DFT results

formula & space group & case & theory & remark & result & observed \\
\hline
YbRh3B2 & P6/mmm & - & r2SCAN meta-GGA & - & net magnetic moment μ 0.00 μB/atom & - \\
NiPuCl6 & C2/m & - & r2SCAN+U+rVV10 & - & m_h* (DOS) 4.2 m_e; effective DOS N_v (T = 300 K) 2.2e+20 per cm³; spacing between the uppermost valence band and the next one of like spin 0.22 eV & - \\
C17H22B10 & P-1 & at 1 GPa & rVV10 & - & atomic volume 8.5 Å^3/atom & C17H22B10 (P-1) at ambient pressure: volume 9.63 Å³/atom (293 K, diffraction) \\
CsCl-type MgPr & - & - & r2SCAN meta-GGA & - & reflectance at a wavelength of 450 nm 55 %; reflectance at a wavelength of 550 nm 61 %; reflectance at a wavelength of 633 nm 62 %; reflectance at a wavelength of 650 nm 61 % & - \\
hexagonal CrMg15 & P-6m2, hexagonal & - & r2SCAN meta-GGA & - & atomic volume 22.1 Å^3/atom & - \\
tetragonal tungsten tetrachloride oxide (WOCl4) & I4, tetragonal & free holes & r2SCAN with spin–orbit coupling & The holes are so heavy that they may hop rather than move in bands, which the calculation assumes & peak thermoelectric power factor per relaxation time at room temperature 11 ×10¹⁰ W/(m K² s); peak thermoelectric power factor per relaxation time at 600 K 10 ×10¹⁰ W/(m K² s); peak thermoelectric power factor per relaxation time at 900 K 13 ×10¹⁰ W/(m K² s) & - \\
VP2O7 & P-1 & - & r2SCAN+U & - & m_e* (DOS) 15 m_e; N_c at room temperature 1.4e+21 per cm³; CB1–CB2 separation within the CBM spin channel 0.01 eV; hole mass 7.9 m_e; m_h* (DOS) 8.7 m_e; effective DOS N_v (T = 300 K) 6.5e+20 per cm³ & - \\
hexagonal I7Nb3Te & P6_3mc, hexagonal & - & r2SCAN+rVV10 & - & E_hull 0.0 meV per atom; cohesive energy 3.68 eV per atom; density 6.06 g cm⁻³; energy of formation including the spin-orbit interaction -0.661 eV per atom & - \\